rock-salt TaC (Fm-3m)
functional: DFT-r2SCAN
mean on site force constant (Ta): 226 N/m
mean on site force constant (C): 261 N/m

Ni2Sc2Si (No. 15)
functional: AM05
remark: doubtful: it includes the strain energy of another functional's geometry
formation energy: -0.74 eV/atom

CoNi4Pd (No. 156)
functional: DFT-PBEsol
lattice constant a: 2.527 Å
lattice constant c: 12.20 Å
density: 9.853 g/cm³
mean distance to the nearest neighbour: 2.448 Å
shortest distance between two atoms: 2.425 Å

B3Be2KO7 (No. 15)
functional: DFT-r2SCAN
quadrupole coupling size (Be): 0.419 MHz
highest NQR line (Be): 0.212 MHz

Zr3AuS (Cmcm)
functional: DFT-r2SCAN
plasma frequency: 2.83 eV
rms Fermi velocity: 2.67 ×10⁵ m/s
resistivity times mean free path: 18.2 ×10⁻¹⁶ Ω m²
lowest plasma frequency: 1.92 eV
highest plasma frequency: 3.75 eV
resistivity times mean free path along best axis: 11.5 ×10⁻¹⁶ Ω m²

Al3As2B3N4 (No. 38)
functional: rev-vdW-DF2
volume: 13.6 Å³/atom

tetragonal BMo2
functional: DFT-r2SCAN
lattice constant a: 5.544 Å
lattice constant c: 4.757 Å
density: 9.209 g/cm³
mean distance to the nearest neighbour: 2.377 Å
shortest distance from Mo to its first shell of neighbours: 2.377 Å
longest distance from Mo to its first shell of neighbours: 3.033 Å
expt.: a = 5.547, c = 4.739 Å (tetragonal I4/mcm, 0 K), density = 9.26 g/cm³ (tetragonal)

Cr2Se3 (No. 60)
functional: r2SCAN+rVV10
volume: 19.3 Å³/atom
expt.: Cr2Se3 (R-3): volume = 19.49 Å³/atom (diffraction)

Mg2NiAu (Fm-3m), on the lattice of Mg2NiCu
functional: DFT-r2SCAN
net magnetic moment: 0.00 μB/atom

InLiPtZr (No. 216)
functional: DFT-r2SCAN
hole mass (harmonic mean over directions): 0.669 m_e

BaF8Mn2Zn (No. 10)
functional: r2SCAN+U
mean spins with what they induce (Mn): 5 μB

Ag2AlCa (No. 166)
functional: DFT-r2SCAN
daylight through a 10 nm film: 58 %
width of hyperbolic range: 0.00 eV
mean interband ε2 from 800 to 2500 nm: 25

orthorhombic NaO3Ta (No. 62)
functional: DFT-r2SCAN
mean on site force constant (Na): 46 N/m
mean on site force constant (Ta): 475 N/m
mean on site force constant (O): 216 N/m

Ba4Nb25O40 (No. 10), (100) facet
functional: DFT-r2SCAN
work function: 2.98 eV

P3_121 BaZnO2(10-10)/P6_3/mmc InGaO3(0001) interface
functional: r2SCAN+rVV10 with HSE06 band edges
valence offset (film less substrate): 0.656 eV
conduction offset (film less substrate): 1.34 eV

Ba3Bi2O9Sc (No. 164)
functional: DFT-r2SCAN
interband ε2 (3 eV): 1.5
interband ε2 (5 eV): 1.5

ordered GeSe0.75S0.25 (No. 31)
functional: r2SCAN + SOC
remark: The undoped crystal's own electrons and holes change the coefficient by 10 μV/K or more up to 10¹⁸ per cm³ at 900 K, and the second set's often at heavier doping and lower temperature too. Those values hang on the gap, and on giving electrons and holes the same relaxation time. r2SCAN usually makes a gap too narrow. HSE06 gives these bands a gap of 1.11 eV
undoped conductivity over relaxation time (a, 600 K): 0.0024 ×10¹⁸ per Ω m s
undoped conductivity over relaxation time (a, 900 K): 0.099 ×10¹⁸ per Ω m s
undoped conductivity over relaxation time (b, 600 K): 0.0014 ×10¹⁸ per Ω m s
undoped conductivity over relaxation time (b, 900 K): 0.055 ×10¹⁸ per Ω m s
undoped conductivity over relaxation time (c, 600 K): 0.00090 ×10¹⁸ per Ω m s
undoped conductivity over relaxation time (c, 900 K): 0.035 ×10¹⁸ per Ω m s

Na2Np2O7Rb (No. 139)
functional: DFT-r2SCAN
formation energy: -2.75 eV/atom

AgCu2Mg2Zn5 (No. 127)
functional: DFT-r2SCAN
states at the Fermi level per eV per atom of its element (Cu 3d): 0.053
states at the Fermi level per eV per atom of its element (Ag 4d): 0.067
states at the Fermi level per eV per atom of its element (Zn 3d): 0.007

Al4CoRhRu2 (No. 160), (11-20) facet, slab thickness = 4.2 Å
functional: DFT-PBEsol
work function: 4.72 eV

AsCeSe (No. 62)
functional: DFT-r2SCAN
interband ε2 (3 eV): 12
interband ε2 (5 eV): 9.4

Al3LaRh2 (No. 191)
functional: DFT-r2SCAN
resistivity times mean free path along worst axis: 19.7 ×10⁻¹⁶ Ω m²
spin polarisation of current: 8 %

MnCoPt3 (Cmcm)
functional: DFT-r2SCAN
states at the Fermi level: 0.54 per eV per atom

BaSnS3 (Pnma), Sn vacancy
functional: DFT-HSE06
transition level above valence band (+2/0): 1.07 eV
transition level below conduction band (+2/0): 0.61 eV
transition level above valence band (0/-2): 1.54 eV
transition level below conduction band (0/-2): 0.15 eV

γ-H3NiZr
functional: DFT-r2SCAN
volume: 7.9 Å³/atom

tetragonal MoO4Sr, self-trapped electron
functional: DFT-r2SCAN
trapping energy: 0.76 eV
level below conduction band: 1.76 eV
distortion energy: 1.00 eV
hopping barrier: 0.31 eV

AlN4Ti3 (No. 221)
functional: DFT (LDA)
density of states within about 0.4 eV of the Fermi level: 0.365 states/eV per atom
energy of mixing from AlN and TiN in the Fm-3m structure: 118.1 meV/atom

R-3c PrAlO3(10-14) on top of F-43m AlP(110)
functional: r2SCAN+rVV10
work of separation: 1.92 J/m²
shortest distance across: 1.78 Å
interface dipole: -1.83 eV

CaO6Si2V (No. 15), calculated at 300 K
functional: r2SCAN+U
frequency below which heat is carried (50%): 91 cm-1
frequency below which heat is carried (90%): 285 cm-1

P-4m2 InGaAs2(001) [zincblende (100)] on top of F-43m CuI(100), lattice match 2
functional: r2SCAN+rVV10
shortest distance across: 2.31 Å

Ga2Sc2AlN5 (R3m), at 12 GPa
functional: DFT-r2SCAN
volume: 9.5 Å³/atom

Rh7Zn (No. 225)
functional: HSE12
shear modulus (Hill average): 141.7 GPa
Young's modulus (Hill average): 362.0 GPa
elastic constant C11: 411.6 GPa
elastic constant C12: 201.0 GPa
elastic constant C44: 172.8 GPa
Poisson's ratio (Hill average): 0.278